Computed values

SiGe2N4 (space group P21/m), (010) surface, 7.6 Å film
functional: PBEsol
VBM depth below vacuum: 5.94 eV

AlN (aluminum nitride) (space group No. 225), (001)-oriented surface, 4.0-Å-thick slab
functional: PBE
VBM depth below vacuum: 4.93 eV
measured: AlN (P63mc): surface ionisation energy = 9.5 eV (air-exposed epitaxial film, unchanged after sputter and anneal, synchrotron ARUPS)

Ga2AlAs3(11-20) surface (space group No. 156), 8.1-Å-thick slab
functional: PBE
VBM depth below vacuum: 5.11 eV

B2NP(11-20) surface (space group No. 156), 8.6-Å-thick slab
functional: HSE06@PBE
VBM depth below vacuum: 5.03 eV

InAlO3(11-20) surface (space group No. 160), 6.5-Å-thick slab
functional: LDA
VBM depth below vacuum: 6.78 eV

InAl2P3(11-20) surface (space group No. 156), 4.0-Å-thick slab
functional: PBE
VBM depth below vacuum: 5.72 eV

hexagonal cadmium telluride(10-10) surface, 8.1-Å-thick slab
functional: PBE
VBM depth below vacuum: 5.34 eV
measured: CdTe (F-43m): surface ionisation energy = 5.8 eV

ordered In0.5Ga0.5S (space group No. 164), 2D sheet, 3L
functional: PBE+D3(BJ)
remark: doubtful
VBM depth below vacuum: 5.84 eV

theta-alumina(001) surface, 5.5-Å-thick slab
functional: LDA
VBM depth below vacuum: 7.00 eV

ordered GaAs0.5P0.5(010) surface (space group No. 8), 5.9-Å-thick slab
functional: r2SCAN
VBM depth below vacuum: 5.70 eV

GeO2 (space group P43212), (100) surface, 10.0 Å film
functional: HSE06
VBM depth below vacuum: 9.66 eV

r-BN (space group R3m), sheet, 3 layers
functional: LDA
remark: doubtful
VBM depth below vacuum: 6.14 eV

3R-tungsten disulfide (space group No. 160), 2D sheet, 2L
functional: r2SCAN+D3(BJ)
remark: doubtful
VBM depth below vacuum: 5.50 eV
measured: WS2 (R3m): surface ionisation energy = 5.74 eV (film, 1 layer)

Li2HfF6 (lithium hexafluorohafnate) (space group No. 162), (10-10)-oriented surface, 8.6-Å-thick slab
functional: PBE
VBM depth below vacuum: 8.64 eV

MgO (magnesium oxide) (space group No. 225), (001)-oriented surface, 10.4-Å-thick slab
functional: r2SCAN
VBM depth below vacuum: 5.41 eV
measured: MgO (Fm-3m): surface ionisation energy = 6.7 eV (MIES)

zircon-type BNbO4(110) surface, 4.4-Å-thick slab
functional: PW91
VBM depth below vacuum: 7.79 eV

Ga3AlN3P(010) surface (space group No. 8), 6.7-Å-thick slab
functional: HSE06
VBM depth below vacuum: 5.94 eV

GeSb2SeTe3, neutral Se vacancy in a sheet, 28-atom cell
functional: PBE
remark: doubtful
VBM depth below vacuum: 4.17 eV

InGa2AlP4(010) surface (space group No. 8), 3.9-Å-thick slab
functional: PBEsol
VBM depth below vacuum: 5.79 eV

alpha-tin monosulfide(010) surface (space group No. 62), 10.1-Å-thick slab
functional: revTPSS
VBM depth below vacuum: 5.14 eV
measured: SnS (Pnma): surface ionisation energy = 4.71 eV (single crystal, 300 K, XPS)

Sc2TaNbO8(010) surface (space group No. 65), 3.5-Å-thick slab
functional: PBE
VBM depth below vacuum: 6.39 eV

As2S3 (arsenic trisulfide) (space group No. 2), 2D sheet, number of layers: 1
functional: PBE+D2
VBM depth below vacuum: 5.61 eV

ordered MoS1.5Te0.5, 2D sheet
functional: PBEsol
remark: doubtful
VBM depth below vacuum: 6.06 eV

cubic boron phosphide(110) surface, 8.0-Å-thick slab
functional: PBEsol
VBM depth below vacuum: 5.67 eV